Reported measurements

- C13H13S (P-1, 54 atoms per cell, 120 K, diffraction): cell volume V (measured) 509.7 Å³
- Gd7Rh3 (Th7Fe3 type, P63mc, 20 atoms per cell): cell volume V (measured) 520.7 Å³
- BiH6C5NCl4 (Cc, 68 atoms per cell, 298 K, diffraction): cell volume V (measured) 1048 Å³
- CdY (CsCl type, Pm-3m, Z = 1, 298 K): cell volume V (measured) 51.44 Å³
- CoO (rock salt, Fm-3m, 8 atoms per cell, diffraction): cell volume V (measured) 77.36 Å³
- Sr2NCl (R-3m, hexagonal axes, Z = 3, diffraction): cell volume V (measured) 273.7 Å³
- C7H6O2S5 (P21, Z = 2, 293 K, diffraction): cell volume V (measured) 523 Å³
- H9RhN3Cl3 (P21/m, 32 atoms per cell, 300 K, diffraction): cell volume V (measured) 358.2 Å³
- TiTlPO5 (Pna21, Z = 8, 293 K, diffraction): cell volume V (measured) 878.1 Å³
- BaThN2 (P63/mmc, 8 atoms per cell, X-ray powder diffraction): cell volume V (measured) 156.8 Å³
- H4C3N (P21/c, Z = 8, 5 K, diffraction): cell volume V (measured) 582.4 Å³
- AlH2Pb3OF9 (P-1, 32 atoms per cell, diffraction): cell volume V (measured) 416 Å³
- Er7C2I12N (P-1, 44 atoms per cell, diffraction): cell volume V (measured) 1477 Å³
- Yb5Ge4 (orthorhombic Gd5Si4 type, Pnma, Z = 4, powder X-ray diffraction): cell volume V (measured) 860 Å³
- Ca3WO5Cl2 (Pnma, Z = 4): cell volume V (measured) 735.1 Å³
- LiCaCrF6 (P-31c, 18 atoms per cell, powder X-ray diffraction): cell volume V (measured) 218.1 Å³